Computed values

β-cristobalite SiO2 in I-42d (+1% biaxial strain in the (001) plane) was studied in PBE, where its cell parameter a equals 5.092 Å, its c-axis lattice parameter equals 7.357 Å, its ρ_calc equals 2.092 g/cc, its average nearest-neighbor distance ⟨dNN⟩ equals 1.625 Å, its d_min(Si–first shell) equals 1.625 Å and its maximum first-shell Si–neighbour separation r_max equals 1.625 Å. Experiment gives unstrained SiO2 (phase not stated) a density of 2.65 g/cm³ (crystalline). Experiment gives unstrained SiO2 (β-cristobalite, I-42d) a = 5.07, c = 7.17 Å.
zinc-blende AlP in F-43m (-1% uniaxial strain along [111]) was studied in PBEsol, where its cell parameter a equals 5.459 Å, its ρ_calc equals 2.367 g/cc, its average nearest-neighbor distance ⟨dNN⟩ equals 2.357 Å, its d_min(Al–first shell) equals 2.357 Å, its maximum first-shell Al–neighbour separation r_max equals 2.366 Å and its average transverse strain equals 0.222 %. As measured, unstrained AlP (cubic, F-43m) has a density of 2.4 g/cm³ (300 K). As measured, unstrained AlP (zincblende, F-43m) has a = 5.45 Å (298 K).
Within PBEsol, MgCdZnS3 in P3m1 is found to have a cell parameter a of 3.959 Å, a c-axis lattice parameter of 9.784 Å, a ρ_calc of 3.731 g/cc and an average nearest-neighbor distance ⟨dNN⟩ of 2.398 Å.
heazlewoodite (Ni3S2) was studied in PBEsol, where its cell parameter a equals 5.634 Å, its c-axis lattice parameter equals 7.006 Å, its ρ_calc equals 6.214 g/cc and its average nearest-neighbor distance ⟨dNN⟩ equals 2.216 Å. Measurements on it find a = 5.746, c = 7.134 Å (heazelwoodite, rhombohedral) and a density of 5.867 g/cm³ (heazlewoodite, at STP).
rock-salt SrO was studied in PBEsol, where its cell parameter a equals 5.134 Å, its ρ_calc equals 5.086 g/cc, its average nearest-neighbor distance ⟨dNN⟩ equals 2.567 Å, its d_min(O–first shell) equals 2.567 Å and its maximum first-shell O–neighbour separation r_max equals 2.567 Å. In experiments on it, a = 5.14 Å and the density is 5.1 g/cm³ (rock-salt).
Within PBEsol, ordered Si0.5Ge0.5 in Imm2 is found to have a cell parameter a of 3.917 Å, a b lattice parameter of 6.775 Å, a c-axis lattice parameter of 6.781 Å, a ρ_calc of 3.717 g/cc and an average nearest-neighbor distance ⟨dNN⟩ of 2.378 Å.
TiSiC2 in P3m1 was studied in PBE, where its cell parameter a equals 3.212 Å, its c-axis lattice parameter equals 10.60 Å, its ρ_calc equals 3.506 g/cc, its average nearest-neighbor distance ⟨dNN⟩ equals 1.942 Å and its shortest interatomic distance equals 1.873 Å.
OsO2 in P42/mnm was studied in PBEsol, where its cell parameter a equals 4.455 Å, its c-axis lattice parameter equals 3.180 Å, its ρ_calc equals 11.69 g/cc and its average nearest-neighbor distance ⟨dNN⟩ equals 1.946 Å. Experiment gives it a = 4.5, c = 3.184 Å and a density of 11.4 g/cm³ (tetragonal, 298 K).
Sr2ZnN2 in I4/mmm was studied in r²SCAN, where its cell parameter a equals 3.858 Å, its c-axis lattice parameter equals 12.81 Å, its ρ_calc equals 4.679 g/cc and its average nearest-neighbor distance ⟨dNN⟩ equals 2.116 Å. Experiment gives it a = 3.857, c = 12.935 Å (diffraction).
Within PBEsol, zinc-blende GaAs is found to have a cell parameter a of 5.690 Å, a ρ_calc of 5.216 g/cc and an average nearest-neighbor distance ⟨dNN⟩ of 2.464 Å. Measurements on it find a = 5.653 Å (cubic) and a density of 5.35 g/cm³ (cubic).
LaNiC2 in Amm2 was studied in PBEsol, where its cell parameter a equals 3.951 Å, its b lattice parameter equals 4.525 Å, its c-axis lattice parameter equals 6.034 Å, its ρ_calc equals 6.822 g/cc and its average nearest-neighbor distance ⟨dNN⟩ equals 1.862 Å. Measurements on it find a = 3.956, b = 4.563, c = 6.204 Å (on the paper's own axes).